Simulation summary

Compound & Symmetry & System & Method & Remark & Theoretical energy band gap [eV] & expt. \\
\hline
cesium bismuth cadmium telluride (CsBiCdTe3) & Cmcm, orthorhombic & - & r²SCAN+rVV10 & - & 1.03 & - \\
ordered Pd4Te0.5Se0.5 & C2, monoclinic & +2% biaxial strain in the (001) plane, other dimensions held & HSE03 & - & 0.00 & - \\
ordered K2NaP0.5As0.5 & P-6m2, hexagonal & - & r²SCANh & - & 1.10 & - \\
ordered LaTe0.75S0.25 & R-3m, rhombohedral & - & r²SCAN+rVV10 & - & 0.00 & - \\
tantalum boride (Ta3B2) & P4/mbm, tetragonal & - & r2SCAN meta-GGA & - & 0.00 & - \\
H2NV8 & C2/m, monoclinic & - & r2SCAN meta-GGA & - & 0.00 & - \\
intermetallic SrPtAl6 & P4/mmm, tetragonal & - & r2SCAN meta-GGA & - & 0.00 & - \\
calcium copper selenide (CaCu2Se2) & P-3m1, trigonal & - & DFT-LDA & - & 0.77 & - \\
intermetallic La4AuAl12 & Im-3m, cubic & - & r2SCAN meta-GGA & - & 0.00 & - \\
intermetallic MoMn2Pt & P4/mmm, tetragonal & on the lattice of CrMn2Pt & TM & doubtful & 0.00 & - \\
Zn2STe & R3m & +3.6% shear strain between [0001] and [1-100] & r²SCAN+rVV10 & - & 0.76 & unstrained ZnS0.5Te0.5 (alloy): band gap 2.36 eV \\
ordered Ge0.5Si0.5 & P-6m2, hexagonal & - & HSE06 hybrid DFT & - & 0.91 & Ge0.5Si0.5 (alloy, amorphous): optical gap 1.45 eV (film, hydrogenated a-Si,Ge:H, about 50 at.% Ge, glow discharge, Tauc plot) \\
ordered Sn1.5Ge1.5N4 & R-3m, rhombohedral & - & HSE06 hybrid DFT & - & 2.12 & - \\
ClO8Pb2Se2V & P21, monoclinic & - & HSE06 hybrid DFT & - & 2.49 & ClO8Pb2Se2V (monoclinic): band gap 2.41 eV \\
C8O4Te2 & Pnnm, orthorhombic & +1% biaxial strain in the (001) plane & HSE06+D3 & - & 1.66 & - \\
Mn3Fe3Ga2 & Pmmm & - & r2SCAN meta-GGA & - & 0.00 & - \\
scandium vanadate & P2/c, monoclinic & - & r²SCANh & - & 3.08 & ScVO4 (I41/amd): optical gap 3.49 eV (77 K, lowest band of the luminescence excitation spectrum) \\
Cl2MgP2Si2 & R-3m, rhombohedral & - & HSE06 hybrid DFT & - & 2.10 & - \\
La2Se3 & C2/c & - & evGW0@r²SCAN & - & 3.14 & La2Se3 (I-43d): band gap 2.3 eV \\
AlAs2B5N4 & R3, rhombohedral & - & r²SCAN0 & - & 3.67 & - \\
sodium gallium hydride (NaGaH3) & P21/c, monoclinic & - & DD-r²SCANH with spin-orbit coupling & - & 5.19 & - \\
calcium bismuth hafnium oxide (CaBi2HfO6) & R3, rhombohedral & -1.2% biaxial strain in the (0001) plane & HSE06 hybrid DFT & - & 4.35 & - \\
BCl4Dy2IY2 & C2/m, monoclinic & - & r²SCAN+rVV10 & 4f levels left out & 0.00 & - \\
BaBeO4Si & Cm, monoclinic & - & HSE06 hybrid DFT & - & 6.32 & - \\